{"formula": "pyrochlore Ta2Ca2O7", "case": "ε = +1.6% along [111], all other strain components zero", "xc": "DFT-HSE06", "computed direct gap Eg,dir [eV]": 3.744, "directionally averaged hole effective mass (harmonic mean) [m0]": 1.684, "strain energy [meV per atom]": 3.016, "applied uniaxial stress (σ > 0 for tension) [GPa]": 5.027}
{"formula": "SnTl2I4", "sg": "Cmmm, orthorhombic", "xc": "r²SCAN+rVV10", "conduction-band effective mass [m0]": 0.49}
{"formula": "Na3InU3Se8", "sg": "R-3m", "xc": "r²SCAN+rVV10", "plasma frequency ωp [eV]": 1.73, "r.m.s. Fermi speed [×10⁵ m/s]": 3.40, "resistivity–mean free path product (ρλ) [×10⁻¹⁶ Ω m²]": 57.8, "ωp,min [eV]": 0.34, "plasma frequency along the direction where it is highest [eV]": 2.11, "ρ × λ (best axis) [×10⁻¹⁶ Ω m²]": 39.1}
{"formula": "Cs2LuScS4", "sg": "P-3m1", "xc": "r²SCAN+rVV10", "conduction-band effective mass [m0]": 0.65}
{"formula": "LiNa5O6", "sg": "R32, rhombohedral", "xc": "r²SCAN50", "remark": "doubtful: the cell and its end members may not have kept one structure", "mixing enthalpy with respect to P-6m2 LiO and P-6m2 NaO [meV per atom]": 74.13}
{"formula": "ordered CuTe0.75S0.25", "sg": "Pmn2_1, orthorhombic", "xc": "DFT-HSE06", "computed VBM–CBM gap [eV]": 0.78}
{"formula": "Sc3PtAg2", "sg": "Cmmm", "xc": "DFT-r2SCAN", "colour parameter L*": 70, "colour parameter a*": 10, "CIELAB b*": 15, "C*ab": 18}
{"formula": "SnMnAg2S4", "sg": "I-4, tetragonal", "xc": "r²SCAN shifted to the HSE06 gap", "RI (long-wavelength limit)": 2.50, "high-frequency dielectric constant": 6.25, "index of refraction at 589 nm": 2.82, "long-wavelength birefringence": 0.016, "589 nm birefringence": 0.045, "optical absorption edge at 1 μm⁻¹ (direct transitions only) [eV]": 1.83}
{"formula": "Ruddlesden–Popper Ti3Sr4O10", "case": "biaxial ε∥ = +1.6%, (110) plane", "xc": "DFT-HSE06", "computed VBM–CBM gap [eV]": 3.24, "measured": "Ti3Sr4O10 (I4/mmm): band gap = 3.39 eV (film, 49.3 nm, in the basal plane, ellipsometry and reflectivity)"}
{"formula": "FeAsO4", "sg": "Imma", "xc": "r²SCAN+U", "B/G": 1.81, "P-wave velocity VP [km/s]": 6.38, "transverse elastic wave velocity vt [km/s]": 3.60, "mean sound speed [km/s]": 4.00, "ΘD [K]": 502, "theoretical minimum κL [W m-1 K-1]": 1.3}
{"formula": "Cu2BaO2", "sg": "I4_1/amd, tetragonal", "case": "at 6 GPa", "xc": "WC", "computed direct gap Eg,dir [eV]": 1.474}
{"formula": "MoSiP3O11", "sg": "R-3c, rhombohedral", "case": "300 K", "xc": "r²SCAN+U", "100 × F_cubic/F_harmonic at classical thermal displacements": 13, "four-phonon percentage of the total scattering rate of heat-carrying phonons": 19, "Wigner coherence term as a percentage of total κL": 13}